Computed values

Crystal & Space group & System & Method & Remark & Result & experiment \\
\hline
inverse spinel SnZn₂O₄ & No. 91 & electron transport & r2SCAN with spin–orbit coupling & - & thermoelectric power at 300 K and a carrier density of 1e+18 cm⁻³ -313 μV K⁻¹; thermoelectric power at 300 K and a carrier density of 1e+19 cm⁻³ -135 μV K⁻¹; thermoelectric power at 300 K and a carrier density of 1e+20 cm⁻³ -36 μV K⁻¹ & - \\
hcp Hf & P63/mmc & (10-12) surface & r2SCAN & - & specific surface energy 2.15 J/m² & - \\
I-42d SiO2(001), distorted by relaxation, on Fm-3m HfN(100) & - & - & r2SCAN+rVV10 & this method missed its lab check & normal component of the film's electronic dielectric tensor 2.25 & - \\
A15 IrCr₃ & - & - & r2SCAN0 & - & spin contribution to the Cr magnetic moment 3.30 μ_B & - \\
(001)-oriented CoMoB surface & No. 62 & Co-terminated, with B beneath & r2SCAN & - & isotropic surface stress f (tensile positive) 3.0 N/m & - \\
Ta5NbC6 & C2/m & - & r2SCAN & - & computed bandgap 0.00 eV & - \\
RhNaCs₂F₆ & No. 225 & - & r2SCAN & - & static k value 6.0 & - \\
Ga₂MnSe₃S & No. 1 & - & r2SCAN & - & net spin moment 0.00 μB per atom & - \\
Ga₂Co₄Nb₃ & No. 164 & - & r2SCAN with spin–orbit coupling & - & spin-only magnetisation 0.47 T & - \\
TiCaO₃ & No. 148 & - & r2SCAN & - & Eg (r2SCAN, no SOC) 4.15 eV & TiCaO3 (Pnma): band gap = 3.24 eV (powder, diffuse reflectance) \\
PtSr₂H₄ & No. 139 & - & vdW-DF3-opt1 & - & lowest Γ-point phonon frequency excluding acoustic modes (imaginary reported as negative) 87.30 cm^-1 & - \\
ScCoTe & No. 216 & compare: mixture & PBEsol against the same mixture relaxed again & - & ΔE vs. competing-phase mixture (PBEsol) -16 meV/atom & - \\
In₄PbTe₃ & No. 140 & - & r2SCAN+rVV10 & - & G 16 GPa; E 42 GPa & - \\
matlockite-type SrClF & P4/nmm & S on F's site & r2SCAN with HSE06 band edges & - & E_ZPL (electron capture, initial charge 0) 4.10 eV; relaxation energy for electron capture in charge state 0 1.10 eV; mean energy of the phonons coupled to electron capture by a center of charge 0 29 meV; lower-bound Huang-Rhys factor for capture of an electron by the defect with charge 0 37.4; classical nonradiative multiphonon (NMP) barrier for electron capture in charge state 0 2.03 eV; emission peak energy for radiative electron capture in charge state 0 2.99 eV & - \\
tausonite (TiSrO₃) & - & - & r2SCAN & - & volume per atom 11.9 Å³ per atom & volume = 11.85 Å³/atom (diffraction) \\
SrGa₂Te₄(010)/BaMg₂P₂(0001) interface & - & - & r2SCAN+rVV10 & - & work per unit area to separate the interface into two free surfaces 0.47 J/m²; shortest distance across the interface 2.90 Å; potential step due to the interface dipole -0.26 eV & - \\
P42/mnm IrO2(110) on P6/mmm TaB2(10-12) & - & - & r2SCAN+rVV10 & - & work per unit area to separate the interface into two free surfaces 4.71 J/m²; shortest distance across the interface 2.05 Å; junction contact potential 1.86 eV & - \\
hexagonal WC & P-6m2 & +1.2% uniaxial strain along [1-100] & HSE06 & - & computed bandgap 0.00 eV & unstrained WC (P-6m2): band gap = 0 eV (a metal, no gap) \\
2H-SnS2 & P-3m1 & - & PBE & - & high-frequency dielectric constant 5.85 & electronic permittivity = 5.7 (along c, infrared reflectivity) \\
Cu3Mg2SbO6 & R-3c & at 600 K & r2SCAN & - & cubic anharmonicity of the forces at classical thermal amplitudes as a percentage of the harmonic term 23; percentage contribution of four-phonon processes to the scattering of heat-carrying phonons 22; Wigner coherence term as a percentage of total κL 10 & - \\
GeAs₂ bilayer & - & - & r2SCAN+rVV10 & - & energy per unit area required to separate the layers 0.325 J/m²; shear stiffness 20.5 GPa/nm; z_min(upper-layer nuclei) − z_max(lower-layer nuclei) 1.35 Å & - \\
HoRh(110)/Cu₂CdSiTe₄(110) interface & - & - & r2SCAN+rVV10 & - & shortest distance across the interface 2.46 Å; potential step due to the interface dipole -1.09 eV & - \\
MgZnSn2As4 & I-4 & interstitial H, in the growth that favours it most & r2SCAN+rVV10 with HSE06 band edges & further charges may be stable & ΔHf (EF = E_VBM + Eg/2) 1.37 eV & - \\
GaMoTa₂ & No. 123 & - & r2SCAN & - & L* (CIELAB colour) 78; redness (a*) 2; CIE 1976 b* coordinate -1; C* 2 & - \\